Calculated properties

We ran HSE06 on Cs3KAuI2Cl (space group Pm) and found that its computed minimum direct energy gap is 4.075 eV.
When the PbZr₀.₅Ti₀.₅O₃/LaAl₀.₂₅Lu₀.₇₅O₃ interface on LaInO₃(001) is calculated with a dielectric-dependent hybrid with spin–orbit coupling (remark: this method failed a lab check: barrier for electrons), the conduction-band offset (second layer minus the first layer) is 2.752 eV.
We ran r²SCAN on Ti6Pb2O (space group P-3m1) and found that its electronic density of states at the Fermi level N(EF) is 0.77 per eV per atom.
We ran GGA-PBEsol on Y₂Pt₃NiAl₂ (space group P3m1, No. 156) and found that its lowest optical-branch frequency at the BZ center (negative for an imaginary mode) is 68.72 cm-1, its basal-plane ρe-ph at 300 K is 17.41 μΩ·cm, its ρph(300 K) along c is 31.03 μΩ·cm, its λ is 0.361 and its electron mean free path (EMFP) at 300 K is 7.579 nm.
We ran HISS on Al₅N₂P₃ (space group Imm2, No. 44) and found that its computed energy gap is 1.04 eV.
When WMn₂P₁₂ (space group C2/c, No. 15) is calculated with HSE06, the computed smallest direct band-gap energy Eg,dir is 0.98 eV, the computed band-gap energy (incl. SOC) is 0.52 eV and the computed lowest direct energy gap with spin–orbit effects is 0.97 eV.
We ran r²SCAN on SnB₂TiO₆ (space group R3̄, No. 148) (+0.8% biaxial strain in the (11-20) plane) and found that its lowest optical-branch frequency at the BZ center (negative for an imaginary mode) is -95.48 cm-1, its mean electronic dielectric constant ε∞ is 5.267 and its direction-averaged n(0) is 2.295.
We ran r2SCAN+U+rVV10 on CsZnVCl₆ (space group C2, No. 5) and found that its energy above the hull (EAH) is 46 meV/atom and its density ρ is 2.89 g/cm³.
When the 99Ru Mössbauer effect in CaRhRuO₆ (space group P3̄1c, No. 163) is calculated with r²SCAN, the Ru Mössbauer shift δ (w.r.t. Ru metal) is 0.19 mm/s, the signed quadrupole coupling constant (QCC) of Ru is 0.08 mm/s, the Ru-site Vzz is 1.08 ×10²¹ V/m² and the ηQ(Ru) is 0.00.
When WMo2Te2Se4 (space group P3m1) is calculated with r2SCAN+rVV10 shifted to the HSE06 gap, the ordinary refractive index at 589 nm is 4.81 and the c-axis refractive index at 589 nm is 3.56.
We ran HSE06 with spin–orbit coupling on holes in YScWO6 (space group P-31c) and found that its 600 K Seebeck coefficient when doped to 1e+18 carriers per cubic centimeter is 855 μV K⁻¹, its 600 K Seebeck coefficient when doped to 1e+19 carriers per cubic centimeter is 657 μV K⁻¹, its 600 K Seebeck coefficient when doped to 1e+20 carriers per cubic centimeter is 458 μV K⁻¹ and its 600 K Seebeck coefficient when doped to 1e+21 carriers per cubic centimeter is 260 μV K⁻¹.
In experiments on TiO2 (anatase, I41/amd), the smallest direct gap is 3.98 eV (experiment quoted from earlier work) and the band gap is 3.2 eV (bulk value). We ran HSE06 on TiO2 (space group C2/m) and found that its computed smallest direct band-gap energy Eg,dir is 3.86 eV and its computed band-gap energy (incl. SOC) is 3.80 eV.
When Li₃CePu₂Se₆ (space group C2/m, No. 12) is calculated with r²SCAN, the energy above the hull (EAH) is 0.0 meV/atom, the E_coh is 4.35 eV per atom, the density ρ is 6.26 g/cm³ and the formation energy per atom including spin-orbit coupling is -1.803 eV per atom.
We ran r2SCAN with spin–orbit coupling on AuAsSe (space group Pca21) (remark: The undoped crystal's own electrons and holes change the coefficient by 10 μV/K or more up to 10¹⁹ per cm³ at 600 K and up to 10¹⁹ at 900 K, and the second set's often at heavier doping and lower temperature too. Those values, of which some even have their sign reversed, hang on the gap, and on giving electrons and holes the same relaxation time. r2SCAN usually makes a gap too narrow. HSE06 gives these bands a gap of 0.71 eV) and found that its intrinsic Seebeck coefficient at 300 K with DOS scattering is -582 μV K⁻¹, its intrinsic Seebeck coefficient at 600 K with DOS scattering is -318 μV K⁻¹ and its intrinsic Seebeck coefficient at 900 K with DOS scattering is -212 μV K⁻¹.
We ran r²SCAN on Sc₃MnGa₅ (space group Amm2, No. 38) and found that its ρλ along the worst axis is 43.2 ×10⁻¹⁶ Ω m².
When AgIn₂SbTe₂ (space group Cmc2₁, No. 36) is calculated with r2SCAN+rVV10, the occupied Te 5p band centre relative to the VBM is -3.30 eV.
When BaIn₂GaSn (space group Imm2, No. 44) is calculated with r²SCAN (remark: metallic, and in good metals electrons carry most of the heat), the B/G is 2.84, the longitudinal wave velocity is 3.14 km/s, the sound velocity vT (shear mode) is 1.54 km/s, the Debye-averaged speed of sound is 1.73 km/s, the θ_Debye is 167 K and the lower limit of lattice thermal conductivity is 0.36 W/(m·K).
We ran r2SCAN+rVV10 on Y₂Se (space group Cmcm, No. 63) and found that its bulk modulus B0 is 63 GPa.
When CrHfTiO₇ (space group C2, No. 5) is calculated with r2SCAN+rVV10, the atomic volume is 14.8 Å^3/atom.
When Pt₂InTe₃ (space group P3̄m1, No. 164) is calculated with r²SCAN, the ωp,mid/ωp,max (principal values) is 1, the solar absorptance of a flat surface is 44 %, the daylight transmittance at a film thickness of 10 nm is 21 %, the localised surface plasmon Q factor (−ε1/ε2) for 633 nm light is 0.00, the reflectance (633 nm) is 55 % and the polarization contrast in reflectance at 633 nm is 13 points.
Experiment gives Pt on InP a Schottky barrier for electrons of 0.54 eV ((110) face, 300 K, n-type, chemically etched surface, C-V) and a Schottky barrier for holes of 0.72 eV (in air). We ran r2SCAN+rVV10 with HSE06 band edges on a Fm3̄m Pt (111) contact to F4̄3m InP (111)B (remark: this method failed a lab check: a barrier's change between two metals on one substrate) and found that its Schottky barrier Φn is 0.110 eV and its Schottky barrier Φp is 1.27 eV.
We ran HSE06 with spin–orbit coupling on 2H-MoS₂ (space group P6₃/mmc, No. 194) and found that its undoped a-axis Seebeck coefficient at 900 K is -186 μV K⁻¹ and its intrinsic Seebeck coefficient along the c axis at 900 K is 517 μV K⁻¹.
When Tl₃Mn₂GeCl₉ (space group P3̄m1, No. 164) is calculated with r2SCAN+U+rVV10, the in-plane (ab) electron effective mass is 0.47 mₑ and the electron m* (∥ c) is 0.50 mₑ.
When ScNaSnS4 (space group Imma) is calculated with GGA-PBEsol (remark: doubtful), the mh* (harmonic average over directions) is 1.002 mₑ.